Calculated properties

Formula, Space group, Case, Theory, Result, expt.
AuCu₂Ti, Pmmn, -, DFT-r2SCAN, theoretical density 11.02 g/cm³; signed distance to the hull of all other phases (positive above) 16 meV/atom; cohesive energy 4.20 eV atom⁻¹; D(E_F) 0.54 per eV per atom, -
HZO (HfZrO₄), Cmmm, "neutral missing zirconium atom (VZr), Zr-rich chemical potentials", DFT-r2SCAN, E_f (unrelaxed) 19.21 eV; total magnetic moment change ΔM 2 Bohr magnetons, -
HgBe₂SSe₂, Cmc2₁, -, DFT-r2SCAN, wavenumber of the lowest-lying optical phonon at the Brillouin zone centre (negative if imaginary) 41.69 1/cm, -
rock-salt potassium bromide, Fm-3m, -, HSE06+D3, calculated E_g 5.76 eV, "band gap 7.5 eV (NaCl structure, approximate value)"
Ca2Ta2O7, P21, -, DFT-PBEsol, static relative permittivity 31.1, "Ca2Ta2O7 (monoclinic weberite polytype): static permittivity 22.6 (ceramic, microwave frequency, corrected for porosity)"
CaAl2Si2-type BaMg2As2, P-3m1, "(10-10) surface, ending in half a plane of Ba over MgAs, from the bulk band edges", r2SCAN+rVV10, surface electron affinity χ 1.62 eV, -
technetium tetrabromide (TcBr₄), Pbca, -, r2SCAN+rVV10, modulus of rigidity 10.6 GPa; tensile modulus 26.0 GPa; Poisson ratio (ν) 0.23; theoretical density 4.83 g/cm³; K 15.2 GPa; universal anisotropy index A^U 0.82, -
Sm(0001) grown on ZrSe₃(001), -, -, r2SCAN+rVV10, shortest distance across the interface 2.71 Å; dipole potential step across the interface -1.48 eV, -
CrFeNiO₄, P4₁22, -, r2SCAN+U, average Bader volume of Ni 8.4 Å^3; average Bader volume of Fe 9.6 Å^3; average Bader volume of Cr 7.4 Å^3; average Bader volume of O 11.6 Å^3, -
CaUO₈Se₂, P-1, -, DFT-r2SCAN, energy spacing of the two uppermost valence bands 0.06 eV, -
Pt₂TaTi, P4/mmm, -, DFT-r2SCAN, first-neighbor distance r(Ti–Pt) 2.79 Å; Ta–Ta nearest-neighbor distance 2.81 Å, -
Cu₅SrAs₃, Cmcm, -, DFT-r2SCAN, ε_2 at 3 eV excluding the intraband (Drude) term 14; ε_2 at 5 eV excluding the intraband (Drude) term 8.1, -
SnY₄GeN, Cmcm, -, DFT-r2SCAN, average Bader volume of Y 16.9 Å^3; average Bader volume of Sn 44.5 Å^3; average Bader volume of Ge 40.5 Å^3; average Bader volume of N 15.2 Å^3, -
Ta₂CTe₂, P-3m1, -, r2SCAN+rVV10, C11 227 GPa; C12 45.8 GPa; C13 16.7 GPa; C33 69.5 GPa; C44 27.0 GPa; C14 -0.7 GPa, -
LaHfNbO6, P-31c, at 600 K, DFT-r2SCAN, κ_ph ∥ a 2.2 W m⁻¹ K⁻¹; lattice contribution to the b-axis thermal conductivity 2.2 W m⁻¹ K⁻¹; c-axis lattice thermal conductivity 1.7 W m⁻¹ K⁻¹, -
α′-V₂NaO₅, -, -, r2SCAN+U, average volume per atom 12.2 Å³/atom, "volume 12.25 Å³/atom (295 K, diffraction)"